First-principles data

Rb$_2$K$_2$BeAs$_2$ (R$\bar{3}$m) was studied in TM (remark: doubtful), where its harmonic mean of the directional hole effective masses equals 1.773 m0. Ba$_{10}$As$_2$Se$_7$ (P2$_1$/c) was studied in r2SCAN meta-GGA, where its mass per unit volume equals 4.79 g/cm³, its decomposition energy (negative if stable) equals 27 meV per atom and its cohesive energy per atom equals 4.40 eV per atom. Within r²SCAN+U, Fe(SeO$_4$)F (P$\bar{1}$) is found to have a V$_{zz}$ at the Se nucleus of -1.87 ×10²¹ V/m², a Se quadrupolar asymmetry parameter η$_Q$ of 0.63, a V$_{zz}$ at the F nucleus of 11.3 ×10²¹ V/m² and a F quadrupolar asymmetry parameter η$_Q$ of 0.23. Within r²SCAN+rVV10 with HSE06 band edges, Mg substituting for In (MgIn) in In$_2$GeSe (I$\bar{4}$2d) (Δμ at the growth limit of lowest defect ΔH$_f$) is found to have a defect formation energy at the valence band maximum (q = 0) of 1.80 eV and a defect formation energy at the valence band maximum (q = -1) of 1.95 eV. SrLaPt$_2$ (P4/mmm) was studied in r2SCAN meta-GGA, where its V$_{zz}$ at the Sr nucleus equals 0.02 ×10²¹ V/m², its V$_{zz}$ at the La nucleus equals 3.31 ×10²¹ V/m², its La quadrupolar asymmetry parameter η$_Q$ equals 0.00, its unsigned quadrupole coupling constant (QCC) of La equals 16.5 MHz and its highest La NQR frequency equals 3.53 MHz. Within r2SCAN meta-GGA, Ti$_5$Pd$_5$Cu$_2$ (C2/m) is found to have a plasma frequency of 2.66 eV, a Fermi velocity v$_F$ (rms) of 2.65 ×10⁵ m/s, a product of resistivity and mean free path of 19.5 ×10⁻¹⁶ Ω m², a ħω_p,min of 1.49 eV, a largest principal value of ω$_p$ of 3.61 eV and an electrical resistivity times electron mean free path (ρ·λ) for transport along the best axis of 10.6 ×10⁻¹⁶ Ω m². SrMg$_2$H$_6$ (P4/mmm) was studied in AM05+SOC, where its lowest optical-branch frequency at the BZ center (negative for an imaginary mode) equals 161.2 cm⁻¹. Within r²SCAN+rVV10, La$_4$P$_3$F (Cmmm) is found to have an E$_f$ of -2.09 eV per atom. C$_{11}$H$_7$Br$_2$N$_5$O$_6$ (P$\bar{1}$) was studied in r²SCAN+rVV10 shifted to the HSE06 gap, where its calculated onset–gap separation (E$_{onset}$ − E$_{gap}$) equals 0.11 eV, its energy at which direct absorption first reaches 10 per micrometre equals 3.68 eV, its direct optical absorption coefficient α at λ = 589 nm equals 0.00 per μm and its limiting efficiency of a 0.5-micrometre-thick solar cell based on the direct absorption spectrum equals 9.5 %. Sr$_2$Mn$_2$O$_5$ (Cmmm) was studied in r²SCAN+U shifted to the HSE06 gap, where its refractive index extrapolated to infinite wavelength equals 2.19, its electronic dielectric constant equals 4.82, its refractive index n (λ = 589 nm) equals 2.35, its birefringence Δn at long wavelengths equals 0.130, its Δn(589 nm) equals 0.242 and its energy at which direct absorption first reaches 1 per micrometre equals 2.51 eV. Cs$_3$Mg$_2$PuBr$_9$ (P$\bar{3}$m1) was studied in r²SCAN+U, where its ΔE$_{hull}$ equals 28 meV per atom and its mass per unit volume equals 4.53 g/cm³. Within r²SCAN+rVV10 with HSE06 band edges, Nd$_2$O$_3$(01$\bar{1}$1) [P$\bar{3}$m1] grown on La$_2$O$_3$(01$\bar{1}$1) [P$\bar{3}$m1] (remark: 4f levels left out) is found to have a valence band offset of Nd$_2$O$_3$ with respect to La$_2$O$_3$ of -0.0362 eV and a conduction band offset of Nd$_2$O$_3$ with respect to La$_2$O$_3$ of -0.0377 eV. Within r2SCAN meta-GGA, Au$_3$InSb$_2$ (I4/mmm) is found to have a B$_0$ of 79 GPa. Within r2SCAN meta-GGA, NaZnO (C2/m) is found to have a ΔE$_{hull}$ of 100 meV per atom, a cohesive energy per atom of 2.99 eV per atom and a mass per unit volume of 3.30 g/cm³. Within DFT (PBEsol), Ag$_2$TiSe$_3$ (Cmc2$_1$) is found to have an E$_f$ of -0.48 eV per atom. VIrGe(100) (F$\bar{4}$3m) (terminated by a half-occupied layer of Ir, with VGe beneath, from the bulk band edges) was studied in HSE06 hybrid DFT, where its VBM depth below vacuum equals 4.90 eV. Within r2SCAN meta-GGA, DyCo2SiB (P4/mmm) is found to have an average volume per atom of 13.1 Å³ per atom. Within r2SCAN meta-GGA, ErBi$_2$O$_4$Cl (P4/mmm) is found to have a ⟨V$_{Bader}$⟩(Er) of 12.3 Å3, a ⟨V$_{Bader}$⟩(Bi) of 19.8 Å3, a ⟨V$_{Bader}$⟩(O) of 13.0 Å3 and a ⟨V$_{Bader}$⟩(Cl) of 28.2 Å3. Within r2SCAN meta-GGA, LaWGe$_3$ (P6$_3$/mmc) is found to have an elastic stiffness C11 of 229 GPa, an elastic stiffness C12 of 77.1 GPa, an elastic stiffness C13 of 65.3 GPa, an elastic stiffness C33 of 222 GPa and an elastic stiffness C44 of 76.9 GPa. TaWO$_4$(010) (Cmmm) (O-terminated, with TaWO$_2$ beneath, from the bulk band edges) was studied in HSE06 hybrid DFT, where its VBM depth below vacuum equals 4.38 eV. Within LAK, NiCu$_2$Zn (Fm$\bar{3}$m) is found to have an average volume per atom of 12.3 Å³ per atom. When NiCu2Zn (P4/mmm) is measured, the volume is 12.01 Å³/atom (diffraction). AlTaO4 (I41/a) (at 600 K) was studied in r2SCAN meta-GGA, where its phonon frequency below which 50% of the heat is carried equals 80 cm⁻¹ and its phonon frequency below which 90% of the heat is carried equals 444 cm⁻¹. Within r²SCAN+rVV10, Ga$_2$AsP(100) [P$\bar{4}$m2] [zincblende (110)] on a SrSnO$_3$(010) [Pnma] substrate, coincidence cell 4 is found to have a work of separation (WoS) of 1.31 J m-2, a smallest cross-interface atomic separation of 1.91 Å and an interface dipole potential step ΔV of 0.832 eV. Within r²SCAN+rVV10 shifted to the HSE06 gap, Tl2S (P31m) is found to have a calculated onset–gap separation (E$_{onset}$ − E$_{gap}$) of 0.25 eV, an energy at which direct absorption first reaches 10 per micrometre of 1.69 eV, a direct optical absorption coefficient α at λ = 589 nm of 22 per μm and a limiting efficiency of a 0.5-micrometre-thick solar cell based on the direct absorption spectrum of 24.4 %.